First-principles data

At the r2SCAN+U+rVV10 level, trigonal RbCaMn2Cl8 (space group P-3, #147) shows a formation energy of -1.79 eV/atom. At the r2SCAN+SOC level, tetragonal WIr4Al3 (space group P4/mmm, #123) shows a formation energy of -0.80 eV/atom. At the SevenNet-l3i5 (machine-learned potential) level, RuPSe (space group P21/c) shows a formation energy of -0.47 eV/atom. According to RPA@r2SCAN, BaSrOsH6 (space group F-43m) has a formation energy of -0.58 eV/atom. At the DFT-PBEsol level, defect chalcopyrite mercury thiogallate shows a formation energy of -0.58 eV/atom. At the DFT (LDA) level, tetragonal Pt4Te (space group P-421c, #114) (remark: doubtful: it includes the strain energy of another functional's geometry) shows a formation energy of 0.19 eV/atom. According to DFT (r2SCAN), tetragonal V5CoSi2 (space group P-4m2, #115) has a formation energy of -0.49 eV/atom. According to DFT (r2SCAN), SrCa3MgIn3 (space group R-3m) (R-3m order with 50% unlike pairs) has a formation energy of -0.45 eV/atom. According to DFT-PBEsol, rhombohedral Tm3O4F (space group R-3m, #166) has a formation energy of -3.80 eV/atom. At the r2SCAN+rVV10 level, monoclinic C15H10CsNO4 (space group P21, #4) shows a formation energy of -0.36 eV/atom. At the r2SCAN+rVV10 level, rhombohedral BiCuInSe4 (space group R-3m, #166) shows a formation energy of -0.46 eV/atom. At the DFT (r2SCAN) level, tetragonal RhCu12Ga3 (space group P4/mmm, #123) shows a formation energy of -0.09 eV/atom. According to r2SCAN+D3(BJ)-ATM, rhombohedral In3Al2P4Sb (space group R3m, #160) has a formation energy of -0.38 eV/atom. At the r2SCAN+rVV10 level, monoclinic Pb2CdSnCl8 (space group P2/m, #10) shows a formation energy of -1.33 eV/atom. According to DFT-PBEsol, hexagonal YIr3B2 (space group P6/mmm, #191) has a formation energy of -0.70 eV/atom. According to BLYP, B2 NiGa has a formation energy of -0.19 eV/atom. In experiments on it, the formation enthalpy is -89.7 kJ/mol (by high-temperature direct synthesis calorimetry). At the DFT (r2SCAN) level, orthorhombic Hf3B (space group Pmn21, #31) shows a formation energy of -0.39 eV/atom. According to DFT (r2SCAN), tetragonal Li4LaAg5 (space group P4/mmm, #123) has a formation energy of -0.16 eV/atom. According to DFT (r2SCAN), tetragonal V4GaSn (space group P4/mmm, #123) has a formation energy of -0.19 eV/atom. According to DFT (r2SCAN), monoclinic AgAsOF4 (space group P21/c, #14) has a formation energy of -1.82 eV/atom. According to DFT (r2SCAN), monoclinic La8CuAu2 (space group C2/m, #12) has a formation energy of -0.36 eV/atom. At the SCAN+rVV10 level, tetragonal CsRb2IrO4 (space group I-4m2, #119) (remark: doubtful: it includes the strain energy of another functional's geometry) shows a formation energy of -1.40 eV/atom. According to PET-OMat-S (machine-learned potential), Sc2SeTe (space group R3m) has a formation energy of -1.30 eV/atom. According to PET-OMat-S+D3(BJ) (machine-learned potential), monoclinic TiSn2S5Se (space group Cm, #8) has a formation energy of -0.74 eV/atom. At the DFT (r2SCAN) level, rhombohedral Li3Ce3NpS8 (space group R-3m, #166) shows a formation energy of -2.02 eV/atom. At the r2SCAN+rVV10 level, orthorhombic RbCu(OH)4 (space group Amm2, #38) shows a formation energy of -1.11 eV/atom. According to DFT (r2SCAN), monoclinic Na2BeB2O5 (space group C2/c, #15) has a formation energy of -2.56 eV/atom. According to WC, monoclinic Hg2PCl2 (space group C2/m, #12) has a formation energy of -0.53 eV/atom. At the PET-OMAD-S (machine-learned potential) level, BaAg2GaGe (space group P4/nmm) shows a formation energy of -0.31 eV/atom. According to r2SCAN+SOC, trigonal InGa5N6 (space group P3m1, #156) (remark: doubtful: it includes the strain energy of another functional's geometry) has a formation energy of -0.51 eV/atom. At the PET-OMat-S (machine-learned potential) level, monoclinic PbCdSn2Se4 (space group C2/m, #12) shows a formation energy of -0.47 eV/atom. According to DFT (r2SCAN), rhombohedral Th3PN3 (space group R-3, #148) has a formation energy of -1.82 eV/atom.